## Ba8Bi5I in I-4, No. 82
r²SCAN+rVV10 results
mean Bader charge (Ba): 1.25 e
mean Bader charge (Bi): -1.82 e
mean Bader charge (I): -0.88 e

## Ba4CoOs2O12 in R-3m, No. 166
r²SCAN+U results
states at the Fermi level: 0.28 per eV per atom

## Rb6AgF8 in P-1
r²SCAN shifted to the HSE06 gap results
onset of direct absorption at 1 per μm: 3.76 eV
theoretical onset above band gap: 0.86 eV
onset of direct absorption at 10 per μm: 4.99 eV
direct absorption at 589 nm: 0.00 per μm
efficiency of an ideal solar cell 0.5 μm thick by direct absorption: 0.2 %

## NH4NO3-II
r²SCAN+rVV10 shifted to the HSE06 gap results
onset of direct absorption at 1 per μm: 5.63 eV
theoretical onset above band gap: 0.45 eV
onset of direct absorption at 10 per μm: 6.85 eV
direct absorption at 589 nm: 0.00 per μm
efficiency of an ideal solar cell 0.5 μm thick by direct absorption: 0.0 %

## Fe4Ni3 in P6/mmm, No. 191
r²SCAN+SOC results
orbital moments (spins along c, Ni): 0.036 μB
orbital moments (spins along a, Ni): 0.047 μB

## Ti6O in P-31c, No. 163
DFT (r2SCAN) results
remark: without LO-TO splitting
highest zone-center phonon: 511 cm-1

## CaPdRuSiGe in C222_1, No. 20
rev-vdW-DF2 results
theoretical band gap: 0.0 eV

## C5H3I2N in Fmm2, No. 42, +1.5% uniaxial strain along [100]
rVV10 results
volume: 16 Å³/atom
expt.: unstrained C5H3I2N (Fmm2): volume = 16.30 Å³/atom (148 K, diffraction)

## Cd2Zn2Te3Se in C2, No. 5
r²SCAN+rVV10 and r²SCAN results
largest longitudinal e: 0.08 C/m²
largest longitudinal d: 1.4 pC/N
largest shear d: 2.5 pC/N
size of hydrostatic d: 0.3 pC/N
largest longitudinal g: 15.3 mV m/N
largest thickness coupling k2: 0.1 %

## Fm-3m LaBi(100) on R-3 Y6WO12(11-20)
r²SCAN+rVV10 results
shortest distance across: 2.38 Å
interface dipole: 2.44 eV

## Na3As-type Li3P, Mg substituting for Li, site 4f at 1/3 2/3 0.58
r²SCAN with HSE06 band edges results
transition level above valence band (+1/0): 1.27 eV
transition level below conduction band (+1/0): 0.04 eV

## C5H12CdCl3N in Cc, No. 9
r²SCAN+rVV10 results
field gradient Vzz (N): 0.90 ×10²¹ V/m²
field gradient's asymmetry (N): 0.21
quadrupole coupling size (N): 0.444 MHz
highest NQR line (N): 0.356 MHz
field gradient Vzz (Cd): -2.16 ×10²¹ V/m²
field gradient's asymmetry (Cd): 0.51